Simulation summary

NaLi2YAs2 (P-3m1) | vdW-DF-C09 | calculated Eg: 0.30 eV
Zr5Ti3Co2Ag6 (I4mm), at 5 GPa | r2SCAN | density of electronic states g(E) within roughly 0.4 eV on either side of the Fermi level: 0.880 states/eV per atom | spin polarization around the Fermi energy: 17.98 % | highest spin moment of any atom: 1.346 μB
PrScSiO5 (P-1) | r2SCAN | ΔHf: -3.53 eV per atom
LaY (R-3m) | r2SCAN | ΔHf: 0.03 eV per atom
TaNbNi8 (P4/m) | r2SCAN | ΔHf: -0.20 eV per atom
cubic C(100)/AlGaN2(110) [wurtzite (10-10)] | r²SCAN+rVV10 with HSE06 band edges | VBO (C − AlGaN2): 1.50 eV | CBO (C − AlGaN2): 2.42 eV
GeSe (Cmcm) | r²SCAN+rVV10 | calculated Eg: 0.51 eV; vs measured: GeSe (Pnma): band gap 1.0 eV (single crystal, optical absorption)
HfZrO4 (Pc), substitutional Al impurity at the Hf site, ordered alloy structure | r2SCAN (remark: the host may rearrange around Al_Hf(+1)) | trap level Et − Ev (+/0): -0.10 eV